Computed values

Br$_{12}$CdF$_{48}$Rb$_{10}$ (P422) by r2SCAN+rVV10 => magnetic moment 0.00 μB per atom
ISbZn$_{2}$ (I-42d) by r2SCAN+rVV10 => hole mass in the heaviest direction 0.86 mₑ, holes' distance to the next band at their edge 0.39 eV, electrons' least distance to the next band, among the states near their edge 0.77 eV, holes' least distance to the next band, among the states near their edge 0.00 eV, distance from the electrons' edge to the other spin's 0.00 eV, distance from the holes' edge to the other spin's 0.00 eV
ClNTh (P4/nmm) by r2SCAN => magnetic moment 0.00 μB per atom
AgCuO$_{4}$Tl (C2/c) by r2SCAN => volume 11.8 Å³ per atom
AlBNP (P3m1) by PBEsol => lowest optical phonon at the zone centre (negative if imaginary) 177.7 cm⁻¹, mean lattice thermal conductivity at 300 K 193.2 W/(m K), lattice thermal conductivity across the c axis at 300 K 229.2 W/(m K), lattice thermal conductivity along the c axis at 300 K 121.3 W/(m K), mean lattice thermal conductivity at 300 K with a single isotope of each element 197.6 W/(m K)
Fe$_{2}$HfO$_{6}$Pb (R3) by WC => largest spin moment on one atom 3.471 μB
BaH$_{4}$Pt (C2/c) by r2SCAN+rVV10 => formation energy -0.65 eV per atom
Al$_{2}$Ru (I4/mmm) by PET-OMAD-S (machine-learned potential) => elastic Debye temperature 574.5 K; vs experiment: Al2Ru (orthorhombic TiSi2 type, Fddd): Debye temperature 520 K (ceramic, from elastic constants, ultrasonic pulse echo)
AcHSi (Cmcm) by PBEsol with the coupling to phonons => Sommerfeld coefficient γ 1.61 mJ/(mol K²)
CaNi$_{2}$P$_{2}$ (I4/mmm) by r2SCAN => phonon-limited resistivity at 300 K 14.1 μΩ cm
FLi$_{3}$O$_{2}$Pd (Pmmm) by r2SCAN => volume 9.7 Å³ per atom
ordered Ba$_{0.75}$Ca$_{0.25}$S (Pm-3m) by PBEsol => formation energy -2.09 eV per atom
Mn3SeO6 (R-3) by PBE => density 4.981 g/cm³, mean distance to the nearest neighbour 1.997 Å, lattice constant a 8.819 Å, lattice constant c 10.09 Å, mean distance from the Se site to its 6 nearest neighbours 2.052 Å
CoCrFe$_{2}$O$_{6}$ (R3) by HSE06 => formation energy -1.76 eV per atom
ordered NaI$_{0.75}$Br$_{0.25}$ (Pm-3m) by PET-OMAD-S (machine-learned potential) => transverse speed of sound in a polycrystal 1.608 km/s, elastic Debye temperature 168.8 K
CaEuTe$_{2}$ (Pnma) by PBE => magnetic moment 1.75 μB per atom